Computed values

At the r²SCAN level, Fr1 I1 O6 Pt1 [P312, trigonal] shows an atomic volume of 18.3 A^3/atom.
At the r²SCAN level, Al2 Co2 Mn1 Rh2 Ti1 [P-4m2, tetragonal] shows an atomic volume of 12.9 A^3/atom.
According to GGA-PBEsol, Al2BNAs2 [Cm] has an atomic volume of 15.2 A^3/atom.
At the GGA-PBEsol level, O6 Sn1 Ti1 Zn2 [R3, rhombohedral] shows an atomic volume of 10.7 A^3/atom.
According to r2SCAN+rVV10, Br1 K1 N1 [C2/m, monoclinic] has an atomic volume of 30.8 A^3/atom.
According to SevenNet-0 (machine-learned potential), Cu1 O6 Y3 [P2/m, monoclinic] has an atomic volume of 13.0 A^3/atom.
According to GGA-PBEsol, Ag5 Li3 [P4/mmm, tetragonal] (-0.5% (110) biaxial strain) has an atomic volume of 16.9 A^3/atom.
At the r²SCAN level, MgTe [F-43m] (+1% uniaxial strain along [110]) shows an atomic volume of 33.8 A^3/atom. Experiment gives unstrained MgTe (P63mc) a volume of 32.42 Å³/atom (diffraction).